First-principles data

CrCaAgF6 in P-31c, #163; r2SCAN+U (remark: the magnetic order is undecided); magnetization M 0.33 Bohr magnetons per atom
Mn9Be5Si13 in I4mm, double counting: fixed, kelvin: 600; PBEsol+DMFT at 600 K with a fixed double counting, paramagnetic; band gap of the paramagnetic state from DMFT 0.0 eV; DMFT mass renormalization 1.3; electronic specific heat coefficient γ per formula unit from dynamical mean-field theory 28.4 mJ/(mol K²); largest screened local moment along one axis from paramagnetic DMFT 0.2 μB; maximum root-mean-square z component of the instantaneous local moment in DMFT 1.74 μB
BeO in Pnnm, #58, temperature: 300, bands: hse06, carriers: holes, doping: 19; derived from HSE06 and from r2SCAN's bands fitted to HSE06's (with spin-orbit coupling); calculated band gap in the presence of spin-orbit coupling 9.40 eV [experimental value: BeO (wurtzite, P63mc): band gap 10.6 eV]
Cs2ZrO3 in Cmcm; r²SCAN; atomic volume 21.8 A^3/atom
L12 Al3Sc; GGA-PBEsol; intrinsic resistivity at 300 K 6.4 μΩ cm
MoVS2Se2 in P3m1; PET-OMat-S (machine-learned potential) (remark: doubtful: it includes the strain energy of another functional's geometry); E_f -0.77 eV per atom
TaWSi in Ima2, #46; GGA-PBEsol; intrinsic resistivity at 300 K 49.0 μΩ cm
Cu4Zr3Si4 in Immm, #71; r²SCAN; density 6.51 g/cm3; ΔE vs. competing phases -6 meV/atom; cohesive energy 5.28 eV per atom; total density of states (TDOS) at E_F 0.44 per eV per atom
rock-salt PbS(001) slab, 17.7 Å thick; GGA-PBEsol; conduction band minimum below the vacuum level 3.54 eV [experimental value: PbS (Fm-3m): surface electron affinity 4.6 eV (300 K)]
NaBaCO3F in P-6m2, #187; r²SCAN; atomic volume 14.3 A^3/atom
LuNdO2Se(011) slab in Pnnm, #58; r²SCAN (remark: 4f levels left out); E_vac − E_VBM 5.23 eV
GaAgTe2 in I-42d, #122; r2SCAN+rVV10; magnetization M 0.00 Bohr magnetons per atom
NiRhRu2 in P3m1, #156; GGA-PBEsol; C13 176.3 GPa; C33 531.5 GPa; C44 99.79 GPa; directionally averaged bare plasma frequency 6.502 eV; ħω_p,ab 6.707 eV; ħω_p,c 6.070 eV
CuRb4Si2O7 in P-1, #2; r²SCAN; density 3.68 g/cm3; ΔE vs. competing phases 0 meV/atom; cohesive energy 4.83 eV per atom
Al3Ag in P-6m2, #187; PET-OMAD-S (machine-learned potential); K_0 92 GPa
WMoS2Se2 in Pm, sheet, 1 layer; PET-OMat-S+D3(BJ) (machine-learned potential); cleavage energy E_cl 0.55 J m⁻²